Formula  Symmetry  System  Theory  Cell volume per atom [Å^3/atom]  experiment
Hf6PtSn  P3  -  r²SCAN  20.4  -
Ti3Cu4  I4/mmm  -  BEEF-vdW  14.2  volume 13.86 Å³/atom (diffraction)
CsCuZn12Al2  P-62m  -  r2SCAN+rVV10  17.6  -
Mn5Ge3C  P63/mcm  -  r²SCAN  12.5  -
Al5As3O3  Pmm2  -  r²SCAN  19.2  -
FrOsF6  R-3m  biaxial ε_∥ = +2%, (10-10) plane  r2SCANh  20.2  -
YBiTe3  R3m  -  HSE06+D3  32.0  -
CaCd2Sb2  P-3m1  at a pressure of 4 GPa  vdW-DF-cx  26.3  CaCd2Sb2 (P-3m1) at ambient pressure: volume 28.44 Å³/atom (diffraction)
Nb3CS3  P21/m  -  r²SCAN  16.4  -
LaNpF6  Amm2  -  r2SCAN+U  13.6  -
rubidium hexafluoroiridate(V) (RbIrF6)  R-3m  -  r2SCAN+rVV10  15.6  -
Li5Si2As4  C2/m  -  r²SCAN  18.6  -